Calculated properties

Task: estimate the r2SCAN+rVV10 result for monoclinic SrCaN (C2/m).
Answer: real part of the dielectric constant at a wavelength of 633 nm 6.4 and ε″(633 nm) 3.2

Task: estimate the r2SCAN result for tetragonal Pd₄AuZn₅ (P4/mmm).
Answer: avg. Im ε_inter for λ from 800 to 2500 nm 22

Q: What does r2SCAN give for orthorhombic Ag₅Zn₆Ga (Immm)?
A: The N(EF) is 0.23 per eV per atom.

Task: estimate the HSE06 result for monoclinic Ca₃MoO₆ (P2₁/c).
Answer: calculated bandgap energy 3.80 eV

Task: estimate the r2SCAN result for hexagonal magnesium metal (Mg) (P6₃/mmc).
Answer: R(450 nm) 93 %, R(550 nm) 93 %, R(633 nm) 91 % and R(650 nm) 91 %

Task: estimate the r2SCAN result for tetragonal MgNb₃Ru₄ (I4/mmm).
Answer: resistivity at 300 K with current parallel to a 42 μΩ·cm and resistivity parallel to c at 300 K 74 μΩ·cm

Q: What does r2SCAN give for trigonal MgHfPt₂Al₂ (P3̄m1)?
A: The CIE L* is 76, the a* value is -1, the CIELAB b* is 5 and the CIELAB chroma is 5.

Task: estimate the r2SCAN+rVV10 with HSE06 band edges result for a S vacancy defect in orthorhombic Mg₄Se₃S (Pmn2₁) (Δμ at the growth limit of lowest defect ΔHf) (remark: further charges may be stable).
Answer: defect formation energy at mid-gap 1.25 eV

Task: estimate the vdW-DF-C09 result for Ba2TiGeO6 (P4/mmm).
Answer: volume per atom 12.4 A^3/atom

Task: estimate the r2SCAN+rVV10 result for an α-Zn₂SiO₄(213̄1)/rhombohedral GeSb₂Te₄(0001) junction.
Answer: work of interfacial separation 0.451 J m-2, shortest nearest-neighbour distance across the interface 2.66 Å and interfacial dipole 1.04 eV

Q: What does HSE06 give for the wurtzite gallium(III) phosphide(112̄0) surface (GaP termination above GaP, from the bulk band edges)?
A: The E_vac − E_CBM is 3.40 eV.
When GaP (F-43m) is measured, the surface electron affinity is 3.8 eV.

Q: What does r2SCAN+rVV10 with HSE06 band edges give for In-site Ni in tetragonal Ag₂InAlTe₄ (I4̄) (Δμ at the growth limit of lowest defect ΔHf)?
A: The defect formation energy at mid-gap is 0.88 eV.

Task: estimate the r2SCAN result for the (011) surface of Ag2AlF6 (P21/c) (ending in F over AgF, F and AgF2).
Answer: magnetic moment within the atomic spheres of the uppermost Ag atoms 0.26 Bohr magnetons

Task: estimate the PBEsol result for a neutral Sc vacancy defect (site 1 of 2) in orthorhombic Y₂Sc₃In₃N₈ (Cmm2) (relative to the pure elements, supercell of 32 atoms) (remark: doubtful).
Answer: E_form 8.79 eV

Q: What does PBEsol+DMFT give for trigonal Rh₇Ni₂ (P3̄1m)?
A: The maximum long-time d-shell magnetic moment in the paramagnetic phase is 0.245 Bohr magnetons, the maximum short-time (τ = 0) d-shell moment is 1.312 Bohr magnetons and the quasiparticle mass renormalization is 1.415.

Task: estimate the r2SCAN result for orthorhombic Y₃MgPd₂CuAl₂ (Amm2).
Answer: interband part of Im ε(ω) at a photon energy of 0.5 eV 67, interband part of Im ε(ω) at a photon energy of 0.75 eV 50, interband part of Im ε(ω) at a photon energy of 1 eV 31, interband part of Im ε(ω) at a photon energy of 1.25 eV 22, interband part of Im ε(ω) at a photon energy of 1.5 eV 18 and interband part of Im ε(ω) at a photon energy of 2 eV 17